Simulation summary

Na2Fe5F12 (P-1) by r2SCAN+U → density 3.64 g/cm³, energy above competing phases 59 meV/atom
B2 MgY, +2.4% [110] uniaxial strain, lateral dimensions fixed by DFT-PBEsol → lowest optical phonon at the zone centre (negative if imaginary) 212.6 cm⁻¹, electron-phonon coupling constant λ 0.511, electrons' mean free path at 300 K 2.759 nm
LiCdGe (P-6m2) by DFT-r2SCAN → volume 19 Å³ per atom
beta-InSe (#194), isolated sheet, thickness of 2 layers by PBE+D3(BJ) → cleavage energy 0.3 J/m²
rock-salt LaAs (Fm-3m), temperature: 800 by PET-MAD → mean linear thermal expansion from 300 K to 800 K in dynamics under a universal potential 13.8 10⁻⁶/K, largest less least expansion among the cell's axes, from 300 K to 800 K, in dynamics under a universal potential 0.0 10⁻⁶/K
GaTe$_2$Tl, isolated sheet by DFT-PBEsol → lowest optical phonon at the zone centre (negative if imaginary) 32.58 cm⁻¹
rock-salt FRb, biaxially strained by -1% in the (110) plane by RPBE+D3 → mean electron effective mass 0.51 electron masses
TaTi$_2$W (#225) by DFT-r2SCAN → formation energy 0.1 eV per atom
KTl2Ag3S3 (P4/nmm) by DFT-HSE06 → calculated band gap 1.4 eV
B$_6$NiVZr (#51) by DFT-r2SCAN → density 5.77 g/cm³, energy above competing phases 24 meV/atom, cohesive energy 6.44 eV/atom, states at Fermi level 0.34 per eV per atom
AgKO$_4$P (#49) by DFT-r2SCAN → formation energy -1.8 eV per atom
AsNa$_3$S$_3$ (#198) by DFT-r2SCAN → net magnetic moment 0.0 μB per atom
As$_2$Cs$_2$Pd (#63) by r2SCAN+rVV10 → Debye mean of the sound speeds 1.56 km/s, highest sound speed in any direction 2.96 km/s, lowest sound speed in any direction 1.09 km/s, acoustic impedance of a polycrystal 13.8 MRayl, least lattice thermal conductivity at 300 K by Cahill's model 0.29 W/(m K)
BNi (#62) by DFT-PBEsol → bulk modulus 280 GPa
Ge$_4$Ta$_4$Yb (#2) by DFT-r2SCAN → density 12.66 g/cm³, cohesive energy 5.95 eV/atom, states at Fermi level 0.26 per eV per atom
CsVB2O6 (Pmn21) by DFT-r2SCAN → volume 14 Å³ per atom
rock-salt ScN (Fm-3m) by DFT-PBEsol → volume 11 Å³ per atom [measured: volume 11.46 Å³/atom (diffraction)]
Cd$_2$Mg$_3$Rh$_2$Sc$_5$ (#216) by DFT-r2SCAN → net magnetic moment 0.0 μB per atom
PdZn$_2$ (#62) by DFT-r2SCAN → formation energy -0.4 eV per atom
AlCNb$_2$ MAX phase (#194), (10-10) face, thickness t = 5.4 Å by DFT-r2SCAN (remark: doubtful) → density of states within about 0.2 eV of the Fermi level 0.480 states/eV per atom
Heusler AlHfPd$_2$ by DFT-PBEsol (remark: without LO-TO splitting) → highest zone-center phonon frequency 242 cm⁻¹
AsGe$_2$I$_2$Sc (#156) by r2SCAN+rVV10 → density 4.87 g/cm³, cohesive energy 3.70 eV/atom, states at Fermi level 0.01 per eV per atom
BiSb$_3$Te$_6$ (#8), isolated sheet, number of layers: 1 by PBE+D3(BJ) → cleavage energy 0.5 J/m²
BeFeH$_6$Mg (#146) by DFT-r2SCAN → net magnetic moment 0.0 μB per atom